monoclinic chromium tantalum telluride CrTaTe4 (C2/m)
functional: r2SCAN+rVV10
principal component of the electric field gradient at the chromium site: 2.16 ×10²¹ V/m²
η of the EFG at Cr: 0.91
magnitude of e²qQ/h at the Cr site: 7.83 MHz
highest zero-field quadrupole resonance frequency of the Cr nuclei: 4.42 MHz
principal component of the electric field gradient at the tantalum site: -15.5 ×10²¹ V/m²
η of the EFG at Ta: 0.64

trigonal lanthanum gallium zirconium oxide La3Ga5ZrO14 (P321)
functional: r2SCAN
mean La on-site force constant: 169 N/m
mean Ga on-site force constant: 364 N/m
mean Zr on-site force constant: 377 N/m
mean O on-site force constant: 212 N/m

Ba3AgAs4 (Immm)
functional: r2SCAN+rVV10
density of states at the Fermi energy: 0.20 per eV per atom

Rb2TlAlSb2 (Ibam)
functional: r2SCAN+rVV10
shortest Al–Sb bond length: 2.75 Å
shortest Tl–Sb bond length: 3.37 Å
shortest Rb–Tl bond length: 3.63 Å

triclinic Ca2(Se2O5)(SeO3) (P-1), Y on the Ca site (YCa), 2i site at (0.26, 0.54, 0.65), under the growth conditions most favorable for the defect
functional: r2SCAN with HSE06 band edges
remark: further charges may be stable
ΔHf (EF = E_VBM + Eg/2): 0.52 eV

monoclinic K2Pd(CN)4 (P21/c)
functional: r2SCAN with spin–orbit coupling
valence-band spin-splitting energy: 0.00 meV
spin-splitting coefficient αVB: 0.00 eV Å
conduction band spin-splitting energy: 0.00 meV
conduction-band spin-splitting coefficient α: 0.00 eV Å

monoclinic CaTiGeO5 (C2/c)
functional: r2SCAN shifted to the HSE06 gap
refractive index extrapolated to infinite wavelength: 1.98
high-frequency dielectric constant: 3.94
n at 589 nm: 2.04
long-wavelength birefringence: 0.154
birefringence value (Δn) at λ = 589 nm: 0.180
Abbe's number: 26

C6H16O4P2 (P-1), at 8 GPa
functional: HSE06+D3
volume: 6.8 Å³/atom
experimental value: C6H16O4P2 (P-1) at ambient pressure: volume = 9.21 Å³/atom (294 K, diffraction)

SrSbO2I (Cmcm)
functional: r2SCAN
5p-projected electron count per I site in the occupied bands: 5.7
occupied I 5p band center relative to the valence band maximum: -1.79 eV

orthorhombic InAlSeS2 (Cmc21), p-type carriers
functional: HSE06 with spin–orbit coupling
maximum S²σ/τ at 300 K: 15 ×10¹⁰ W/(m K² s)
maximum S²σ/τ at 600 K: 33 ×10¹⁰ W/(m K² s)
maximum S²σ/τ at 900 K: 45 ×10¹⁰ W/(m K² s)

monoclinic Ag3PtCl6F2 (C2/m)
functional: r2SCAN
shortest Ag–F bond length: 2.10 Å
shortest Pt–Cl bond length: 2.32 Å

monoclinic CsHF (C2/m), uniaxial strain ε = -1.5% along [100]
functional: HSE06+BSE
Eb (lowest direct exciton): 1.230 eV
energy of the first bright exciton: 6.080 eV
index of refraction at 589 nm (excitons included): 1.569

triclinic potassium bismuth oxide K3BiO4 (P-1)
functional: r2SCAN
root-mean-square displacement of K along one axis at 298 K: 0.133 Å
root-mean-square displacement of Bi along one axis at 298 K: 0.091 Å
root-mean-square displacement of O along one axis at 298 K: 0.133 Å

KTb2CuS4 (Cmcm)
functional: r2SCAN
phonon cutoff frequency: 334 cm⁻¹
highest Γ-point LO phonon wavenumber: 334 cm⁻¹
first moment of the normalized phonon density of states: 174 cm⁻¹
Debye temperature from the mean phonon frequency: 334 K
widest gap in the phonon density of states: 24 cm⁻¹
vibrational zero-point energy: 32.4 meV/atom

tetragonal hafnium iron nickel silicide HfFeNiSi2 (I-4m2)
functional: r2SCAN
remark: without LO-TO splitting
top zone-centre optical mode: 534 cm⁻¹

C12H16CaN12O16Rb2 (C2/m)
functional: r2SCAN+rVV10
2p-projected electron count per N site in the occupied bands: 4.0
occupied N 2p band center relative to the valence band maximum: -4.78 eV
1s-projected electron count per H site in the occupied bands: 0.4
occupied H 1s band center relative to the valence band maximum: -7.09 eV